We ran r2SCAN+U on KNaCoO3 [P21, no. 4] and found that its cell volume per atom is 16.0 Å3/atom.

When CaCd2P2 [P-3m1, no. 164] (uniaxial strain ε = +1.6% along [11-20]) is calculated with MACE-MPA-0 (machine-learned potential), the cell volume per atom is 23.1 Å3/atom. Experimentally, unstrained CaCd2P2 (P-3m1) has a volume of 22.28 Å³/atom (diffraction).

When SnPb4C3Ge2 [P3m1, no. 156] is calculated with DFT (PBEsol), the cell volume per atom is 21.9 Å3/atom.

We ran DFT (r2SCAN) on NbZnGa2 [I4/mmm, no. 139] and found that its cell volume per atom is 15.6 Å3/atom.

When boron nitride [P-6m2, no. 187] (external pressure of 1.5 GPa) is calculated with GFN1-xTB (tight binding), the cell volume per atom is 8.5 Å3/atom. Experiment gives BN (F-43m) at ambient pressure a volume of 5.91 Å³/atom (diffraction).

We ran r2SCAN+rVV10 on CsV2HS2 [P-3m1, no. 164] and found that its cell volume per atom is 18.5 Å3/atom.

We ran DFT (r2SCAN) on cesium hydrogen fluoride [Pmn21, no. 31] and found that its cell volume per atom is 19.4 Å3/atom.

We ran PET-OMat-S (machine-learned potential) on AlInO3 [R3c, no. 161] and found that its cell volume per atom is 10.5 Å3/atom.

We ran DFT (r2SCAN) on RuNiSi2 [P4/mmm, no. 123] and found that its cell volume per atom is 11.7 Å3/atom.

We ran r2SCAN+rVV10 on BiHgO2Cl [C2/c, no. 15] and found that its cell volume per atom is 19.2 Å3/atom.

When fluorite cadmium difluoride (-0.8% equibiaxial strain in (001)) is calculated with DFT (PBEsol), the cell volume per atom is 12.9 Å3/atom. In experiments on unstrained CdF2 (Fm-3m), the volume is 13.03 Å³/atom (diffraction).

When NaHTe [R3m, no. 160] is calculated with DFT (r2SCAN), the cell volume per atom is 24.3 Å3/atom.